We ran PBE on γ-TiCu (P4/nmm) and found that its density of states N(E) averaged over approximately EF ± 0.2 eV is 0.625 states/eV per atom and its Fermi velocity averaged over the Fermi surface is 3.759 10⁵ m/s. We ran r²SCAN+SOC on HfMoWC2 (R3m) and found that its density of states N(E) averaged over approximately EF ± 0.2 eV is 0.637 states/eV per atom. When PbSiGe2 (P-4m2, tetragonal) is calculated with PBEsol, the density of states N(E) averaged over approximately EF ± 0.2 eV is 0.099 states/eV per atom, the GH is 30.36 GPa, the VRH-averaged elastic modulus E is 77.16 GPa, the elastic constant C11 is 101.1 GPa, the elastic constant C12 is 27.14 GPa and the elastic constant C13 is 40.68 GPa. We ran PBEsol on MoVC (P3m1, trigonal) (constrained to the TaVC lattice) and found that its density of states N(E) averaged over approximately EF ± 0.2 eV is 0.518 states/eV per atom, its Fermi velocity averaged over the Fermi surface is 4.353 10⁵ m/s, its GH is 128.3 GPa, its VRH-averaged elastic modulus E is 312.1 GPa, its elastic constant C11 is 420.4 GPa and its elastic constant C12 is 72.59 GPa. Experimentally, V (Im-3m) at ambient pressure has a plasma energy of 5.16 eV (Drude fit by eye to infrared optical constants). We ran r2SCAN on V (Im-3m) (at 16 GPa) and found that its density of states N(E) averaged over approximately EF ± 0.2 eV is 1.537 states/eV per atom, its Fermi velocity averaged over the Fermi surface is 4.491 10⁵ m/s, its directionally averaged bare plasma frequency is 8.884 eV and its orientation-averaged ρλ product is 3.282 10⁻¹⁶ Ω m². As measured, HfN (Fm-3m) has a plasma energy of 8.09 eV (film, 295 K, Drude-Lorentz fit to published optical spectra). We ran PBE on rock-salt HfN (Fm-3m) (-1.2% biaxial strain in the (110) plane) and found that its density of states N(E) averaged over approximately EF ± 0.2 eV is 0.305 states/eV per atom, its Fermi velocity averaged over the Fermi surface is 10.69 10⁵ m/s, its directionally averaged bare plasma frequency is 9.227 eV, its orientation-averaged ρλ product is 6.542 10⁻¹⁶ Ω m², its strain energy Es is 5.850 meV atom⁻¹ and its average in-plane stress (tensile positive) is -6.572 GPa. When Pt3Ni (Pm-3m) (on the lattice of Fe3Ni) is calculated with r2SCAN, the density of states N(E) averaged over approximately EF ± 0.2 eV is 1.109 states/eV per atom, the spin polarization near EF is -42.51 % and the maximum local spin moment is 0.507 μB. When Ru2RhNi (P3m1, trigonal) is calculated with PBE, the density of states N(E) averaged over approximately EF ± 0.2 eV is 1.172 states/eV per atom and the Fermi velocity averaged over the Fermi surface is 3.440 10⁵ m/s.